Computed values

When Be2PbS3 in P-3m1, trigonal is calculated with DFT-HSE06, the calculated band gap is 0.00 eV.

When PbZnCd2Se2Te2 in Cm, monoclinic is calculated with rev-vdW-DF2, the calculated band gap is 0.85 eV.

We ran DFT-HSE06 on CuPS3 in C2/m, monoclinic and found that its calculated band gap is 1.69 eV. In experiments on CuPS3 (P42/mnm), the band gap is 2.2 eV (298 K, UV-vis diffuse reflectance).

When ZrSnSe4 in C2/m, monoclinic is calculated with DFT (LDA), the calculated band gap is 0.00 eV.

We ran DFT-HSE06 on the (10-10) surface of SrLa2Cu6 in P6/mmm (12.8 Å film) and found that its calculated band gap is 0.00 eV.

When NbRu3 in I4/mmm, tetragonal is calculated with DFT-HSE06, the calculated band gap is 0.00 eV. Experiment gives NbRu3 (phase not stated) a band gap of 0 eV (a metal, no gap).

When CaZnOS in P63mc, hexagonal is calculated with r2SCANh, the calculated band gap is 4.07 eV. Experiment gives it a band gap of 4.27 eV (powder, diffuse reflectance).

We ran DFT-HSE06 on Ag4C4N4Te3S in Pm, monoclinic ((001)-plane biaxial strain: +3%) and found that its calculated band gap is 2.65 eV.

When Ba3RuO5 in Pnnm, orthorhombic (nonmagnetic calculation) is calculated with DFT-r2SCAN, the calculated band gap is 0.00 eV.

We ran DFT-HSE06 on Sc7CBr12 in R3, rhombohedral and found that its calculated band gap is 0.55 eV.

When AgSbTe3 in R3m, rhombohedral is calculated with r2SCAN+rVV10 (remark: without spin-orbit coupling), the calculated band gap is 0.07 eV.

We ran DFT-r2SCAN on UFe3B2 in P6/mmm, hexagonal ((0001)-plane biaxial strain: +3%) and found that its calculated band gap is 0.00 eV.

When wurtzite ZnS in P63mc (on the r2SCAN structure) is calculated with TASK, the calculated band gap is 3.93 eV. In experiments on ZnS (P63mc), the band gap is 3.91 eV (2H, 2 K, gap at Gamma).

When TiAl7 in P4/nmm, tetragonal is calculated with DFT-r2SCAN, the calculated band gap is 0.00 eV.

We ran DFT-HSE06 on In2(HPO3)3 in P63/m, hexagonal and found that its calculated band gap is 6.61 eV.

When LaMg2AuGe in I4mm, tetragonal is calculated with DFT-r2SCAN, the calculated band gap is 0.00 eV.

When Na2BePbP2 in P3m1, trigonal ((0001)-plane biaxial strain: -3%) is calculated with DFT-HSE06, the calculated band gap is 0.49 eV.

We ran DFT-HSE06 on a randomly substituted solid solution of LuxBi1−xVO4 (x = 0.1) in I41/a, tetragonal and found that its calculated band gap is 3.33 eV.

We ran DFT-HSE06 on C22H20F12HgN4P2 in P-1 and found that its calculated band gap is 4.75 eV.

We ran DFT-HSE06 on Ba2ZnPBi in Cmc21, orthorhombic (lattice fixed to that of Ba2ZnAsBi) and found that its calculated band gap is 0.00 eV.

When CdAu2Br4 in I-42m is calculated with r2SCAN+rVV10, the calculated band gap is 0.80 eV.

We ran DFT-HSE06 on SrLaGaO4 in I4mm, tetragonal and found that its calculated band gap is 4.78 eV.

We ran HSEsol on Ge7Si3 in R3m, rhombohedral (+2.4% biaxial strain parallel to (11-20), zero out-of-plane strain) and found that its calculated band gap is 0.75 eV.

We ran DFT-HSE06 on NbFe4Al in F-43m, cubic and found that its calculated band gap is 0.00 eV.

We ran DFT-HSE06 on Sc4Ga5Si3 in Cm and found that its calculated band gap is 0.00 eV.

We ran DFT-HSE06 on Ag3TiF8 in C222, orthorhombic and found that its calculated band gap is 0.00 eV.

We ran HSE06+D3 on SmMg2H7 in P41212, tetragonal (remark: 4f levels left out) and found that its calculated band gap is 3.30 eV.

We ran DFT-r2SCAN on Na3U2PuS6 in C2/m, monoclinic and found that its calculated band gap is 0.00 eV.

We ran DFT-r2SCAN on V3WFe2 in Cmmm and found that its calculated band gap is 0.00 eV.

When In3GaSe2S2 in R3m, rhombohedral ((0001)-plane biaxial strain: +1%) is calculated with r2SCAN+D3(BJ), the calculated band gap is 0.91 eV.

We ran DFT-HSE06 on Ba2ZrTiO6 in Fm-3m, cubic and found that its calculated band gap is 3.87 eV. Experiment gives Ba2ZrTiO6 (alloy, Pm-3m) a band gap of 3.3 eV (diffuse reflectance).

When Zr3CN in R32, rhombohedral is calculated with DFT-HSE06, the calculated band gap is 0.00 eV.